Simulation summary

Crystal, Symmetry, System, Theory, Remark, Result, measured
tetragonal MgCaSe₂, No. 123, -, PBEsol, -, theoretical Eg (direct) 1.429 eV, -
Li2Sb, P-62c, -, r2SCAN+SOC, "The undoped crystal's own electrons and holes change the coefficient by 10 μV/K or more up to 10²¹ per cm³ at 300 K, up to 10²¹ at 600 K and up to 10²¹ at 900 K, and the second set's often at heavier doping and lower temperature too. Those values, of which some even have their sign reversed, hang on the overlap, and on giving electrons and holes the same relaxation time. r2SCAN can close a real gap. HSE06 gives these bands no gap", S_undoped(300 K) 9 μV/K; S_undoped(600 K) 0 μV/K; S_undoped(900 K) -11 μV/K, -
alpha-plutonium sesquioxide, -, -, r²SCAN, -, volume per atom 17 Å^3/atom, Pu2O3 (P-3m1): volume 15.10 Å³/atom (diffraction)
monoclinic Sr₂V₂O₇ (strontium pyrovanadate), No. 12, Si at the vanadium position, r2SCAN with HSE06 band edges, further charges may be stable, "0–0 transition energy for electron capture starting from charge state 0 3.15 eV; relaxation energy E_rel (electron capture, initial charge 0) 0.92 eV; average phonon energy for electron capture in charge state 0 61 meV; S (Huang–Rhys, lower bound) for e⁻ capture at q = 0 15.0; emission maximum assuming radiative electron capture by a center of charge 0 2.23 eV", -
monoclinic PNH₂F₂, No. 14, -, r2SCAN+rVV10, -, volume per atom 11 Å^3/atom, volume 12.36 Å³/atom (diffraction)
U2OsC2, I4/mmm, -, r²SCAN, -, asymmetry parameter of the electric field gradient at C 0.00, -
tetragonal Al₄ZnIr₅, No. 123, -, r²SCAN, -, volume per atom 13 Å^3/atom, -
LaGa5, I4/mmm, -, r²SCAN, -, occupation n_4p per Ga atom 2.0; Ga 4p-band center vs. EF (occupied states) -3.71 eV, -
monoclinic TaZr₃Mg₂N₆, No. 12, -, r²SCAN, -, luminous transmittance of a 10 nm thick film 72 %; hyperbolic bandwidth 0.00 eV; mean imaginary part of the interband dielectric function from 800 to 2500 nm 7.7, -
beta-calcium chromite, -, -, r2SCAN+U, -, highest phonon frequency ω_max 709 cm⁻¹; maximum ωLO(Γ) 703 cm⁻¹; mean phonon frequency 394 cm⁻¹; Debye temperature from the first moment of the phonon density of states 756 K; largest phonon band gap 0 cm⁻¹; zero-point energy 73.3 meV/atom, -
rhombohedral MoMn₂N, No. 160, biaxially strained by -1% in the (112̄0) plane, r²SCAN, doubtful, strain-induced change in total energy 2.142 meV/atom; average in-plane stress (tensile positive) -2.776 GPa, -
anti-PbCl2-type cesium selenide, -, -, r2SCAN+rVV10, -, highest phonon frequency ω_max 141 cm⁻¹; maximum ωLO(Γ) 141 cm⁻¹; mean phonon frequency 65 cm⁻¹; Debye temperature from the first moment of the phonon density of states 125 K; largest phonon band gap 0 cm⁻¹; zero-point energy 12.1 meV/atom, -